crystal, symmetry, system, experimental value, method, remark, result
Co3AuAl4, P4/mmm, -, -, r²SCAN, -, DOS(EF) (with SOC) 0.24 per eV per atom
triclinic Si2C2H3Cl5, #2, -, -, HSE, -, theoretical minimum direct band gap 6.47 eV
monoclinic SrCaYRuO6, #7, calculated at 300 K, -, r²SCAN, -, phonon frequency below which 50% of the heat is carried for a grain size of 100 nm 68 cm^-1; phonon frequency below which 90% of the heat is carried for a grain size of 100 nm 199 cm^-1
rhombohedral FrRb2Ag3Bi2, #166, -, -, PET-MAD-S 1.6 (machine-learned potential), without LO-TO splitting, highest optical phonon frequency at Γ 167 cm^-1
CaAcCr2O8, I-4m2, -, -, r²SCAN+U shifted to the HSE06 gap, -, n⊥c (λ = 589 nm) 0.39; refractive index at 589 nm for light polarized along c 1.29
NH4Sm(C2O4)(SO4)·H2O, P21/c, -, -, HSE, 4f levels left out, theoretical electronic band gap 5.2 eV
VAu4, I4/mmm, +1.5% biaxial strain in the (001) plane, -, MACE-MPA-0 (machine-learned potential), -, softest optical mode frequency at q = 0 (negative if unstable) 43.42 cm^-1
PbTiO3(100) (P4mm) covered by WSe2(0001) (P6_3/mmc), -, -, -, r²SCAN+rVV10, -, work of separation 0.49 J m⁻²; smallest cross-interface atomic separation 2.97 Å; dipole-induced potential shift at the interface -0.20 eV
B20.3Si19.5O42.2N18.1 glass, -, -, -, r²SCAN+rVV10, a learned potential made the glass, Cahill-Watson-Pohl minimum thermal conductivity at T = 300 K 1.1 W/m-K; Cahill–Pohl κ_min(T → ∞) 1.4 W/m-K; longitudinal sound velocity 6.29 km/s; shear sound velocity 3.60 km/s
trigonal GaSiO3, #162, -, -, r²SCAN+D4, -, softest optical mode frequency at q = 0 (negative if unstable) 190.8 cm^-1; mean high-frequency relative permittivity 3.293; n∞ (orientational average) 1.815; signed birefringence (nε − nω) 0.062
tetragonal Mg2TiAu3, #123, -, -, r²SCAN, -, size of the spin moment per titanium atom with spin-orbit interaction included 0.82 μ_B
film of Pd(001) on calcite-type CaCO3(10−14), -, -, -, r²SCAN+rVV10, this method failed a lab check: a work of adhesion's change between two substrates, work of separation 0.75 J m⁻²; Wad (capped at 2γ_metal) 0.75 J m⁻²; Young contact angle θY 130 deg
orthorhombic Sr3In2P4, #58, P interstitial (P_{i}), -, r²SCAN+rVV10 with HSE06 band edges, -, full width at half maximum of the emission band at 300 K for electron capture at charge +1 0.36 eV
Sc4Se2S, Cmmm, -, -, r²SCAN, -, "unscreened plasma energy of the conduction electrons 2.66 eV; minimum principal-axis bare plasma energy ħω_p,min 2.10 eV; lowest plasmon energy ħω_pl 12.24 eV; −ε1/ε2 at 633 nm 0.49; solar absorptance of an opaque sample 43 %; T_lum (film thickness 10 nm) 42 %"
C10H20O2, P21, -, -, r²SCAN+rVV10, -, effective mass of holes in the a direction 2.0 m₀; effective mass of holes in the b direction 42 m₀
Fe3RhIr, Cmcm, 193Ir Mössbauer spectrum, -, r²SCAN, -, Ir Mössbauer isomer shift with respect to iridium metal 0.27 mm/s
tetragonal CaCu2GeS4, #121, -, -, rSCAN, doubtful, electron effective mass 0.27 m₀
orthorhombic Li2Si2O5, #37, -, density = 2.454 g/cm³ (orthorhombic), r²SCAN, -, energy above the convex hull 0.0 meV/atom; E_coh 5.80 eV per atom; crystallographic density Dx 2.46 g/cc
tetragonal CaMnGe, #129, -, -, r²SCAN, -, one-dimensional rms displacement of Ca atoms at 298 K 0.094 Å; one-dimensional rms displacement of Mn atoms at 298 K 0.087 Å; one-dimensional rms displacement of Ge atoms at 298 K 0.085 Å
orthorhombic Ir4SiGe, #31, applied [100]–[001] shear of +5.4%, -, GGA-PBEsol, -, density of states within about 0.4 eV of the Fermi energy 0.514 states/eV per atom; energy relative to the unstrained structure 14.05 meV/atom; σ_shear 6.008 GPa
orthorhombic Ba3SiI2, #70, -, volume = 43.50 Å³/atom (diffraction), r²SCAN+rVV10, -, cell volume per atom 43 A^3/atom
NaYP2O7, P21, -, -, r²SCAN, -, electron effective mass 0.56 m₀
chalcopyrite ZnGeAs2, -, holes, -, HSE06 + spin-orbit coupling, -, largest ratio of power factor to scattering time at 300 K 7.6 ×10¹⁰ W/(m K² s); largest ratio of power factor to scattering time at 600 K 28 ×10¹⁰ W/(m K² s); largest ratio of power factor to scattering time at 900 K 55 ×10¹⁰ W/(m K² s)
rhombohedral CsRbPtH2, #160, "H vacancy (V_{H}), 3a site at (0, 0, 0.83)", -, DD-RSH-CAM, -, (+/0) level relative to the valence band maximum 2.13 eV; (+/0) level's depth below the conduction band minimum 2.28 eV; (0/−) level relative to the valence band maximum 3.96 eV; (0/−) level's depth below the conduction band minimum 0.46 eV